Q: What does r²SCAN shifted to the HSE06 gap give for BiK4O12Pu3 [I4/mmm, no. 139]?
A: The theoretical onset above band gap is 0.00 eV, the onset of direct absorption at 10 per μm is 2.28 eV, the direct absorption at 589 nm is 6.6 per μm and the efficiency of an ideal solar cell 0.5 μm thick by direct absorption is 26.9 %.

Task: estimate the DFT-HSE06 result for CuC3N3H4Br [P-1, no. 2].
Answer: electronic permittivity 3.06, refractive index 1.75, birefringence 0.176, reflectance below the gap 0.074 and electronic polarisability 13.7 Å³ per formula unit

Task: estimate the DFT-r2SCAN result for B2NiV2 [P4/mbm, no. 127].
Answer: mean Bader charge (V) 1.23 e, mean Bader charge (Ni) -0.42 e and mean Bader charge (B) -1.02 e

Q: What does DFT-r2SCAN give for BiIn2O8Ta [Cmmm, no. 65]?
A: The energy above hull is 69 meV/atom, the cohesive energy is 5.06 eV/atom, the density is 8.06 g/cm³ and the formation energy with spin-orbit coupling is -1.876 eV/atom.

Task: estimate the DFT-r2SCAN result for LiNiPbSc [F-43m, no. 216].
Answer: energy above hull 20 meV/atom, cohesive energy 3.72 eV/atom, density 8.12 g/cm³ and formation energy with spin-orbit coupling -0.447 eV/atom

Task: estimate the DFT-HSE06 result for GaInLu2N4 [Amm2, no. 38].
Answer: volume 15.1 Å³/atom

Q: What does r²SCAN with HSE06 band edges give for the Mg_Y defect in AsOYZn [P4/nmm, no. 129]?
A: The transition level above valence band (0/-1) is 0.01 eV and the transition level below conduction band (0/-1) is 1.79 eV.

Q: What does PBEsol+SOC give for AsBi2Te [R-3m, no. 166]?
A: The resistivity rise at 300 K is 0.34 % per K, the resistivity at 77 K is 6.3 μΩ cm, the resistivity of 8nm wire along best of three axes at 300 K is 39 μΩ cm, the current weighted mean free path at 300 K is 4.7 nm, the Drude lifetime at 300 K is 4.3 fs and the electronic thermal conductivity by Wiedemann Franz at 300 K is 26 W/(m K).

Measurements on MnSiY (P4/nmm) find a = 3.978, c = 7.152 Å (powder X-ray diffraction).
Task: estimate the r²SCAN+D3(BJ) result for MnSiY [P4/nmm, no. 129].
Answer: density 5.221 g/cm³, mean distance to the nearest neighbour 2.599 Å, lattice constant a 3.888 Å, lattice constant c 7.233 Å and mean distance from the Y site to its 8 nearest neighbours 3.010 Å

Q: What does r²SCAN+U give for CuO (copper(II) oxide) [I4/m, no. 87]?
A: The electrons per atom (filled shells, Cu 3d) is 9.2, the band centre from the valence band top (filled shells, Cu 3d) is -3.74 eV, the electrons per atom (filled shells, O 2p) is 5.2 and the band centre from the valence band top (filled shells, O 2p) is -3.57 eV.

Task: estimate the BEEF-vdW result for Sb3Sn [Pmm2, no. 25].
Answer: density of states within about 0.4 eV of the Fermi level 0.459 states/eV per atom

Q: What does r²SCAN+rVV10 give for Y4CuTe2Se [P2/m]?
A: The interband ε2 (0.5 eV) is 36, the interband ε2 (0.75 eV) is 30, the interband ε2 (1 eV) is 22, the interband ε2 (1.25 eV) is 14, the interband ε2 (1.5 eV) is 8.6 and the interband ε2 (2 eV) is 5.8.

Q: What does DFT-HSE06 give for P2Se6Ti [Fdd2, no. 43]?
A: The theoretical least direct gap is 1.95 eV and the theoretical band gap with spin-orbit coupling is 1.91 eV.

Q: What does DFT-r2SCAN give for FeMn [Imma, no. 74]?
A: The interband ε2 (0.5 eV) is 56, the interband ε2 (0.75 eV) is 35, the interband ε2 (1 eV) is 27, the interband ε2 (1.25 eV) is 29, the interband ε2 (1.5 eV) is 34 and the interband ε2 (2 eV) is 23.

Q: What does r²SCAN+rVV10 give for the 57Fe Mössbauer spectrum of Cl8CoFe2Tl [P-1, no. 2]?
A: The isomer shift against α-iron (Fe) is 0.56 mm/s, the quadrupole splitting (Fe) is 1.63 mm/s, the field gradient Vzz (Fe) is 9.44 ×10²¹ V/m², the field gradient's asymmetry (Fe) is 0.49 and the spin moment in atomic sphere (Fe) is 3.60 μB.

Task: estimate the DFT-HSE06 result for As2BaIn2(001) [P2/m, no. 10] (top layer In, then As, from the bulk band edges).
Answer: surface electron affinity 2.81 eV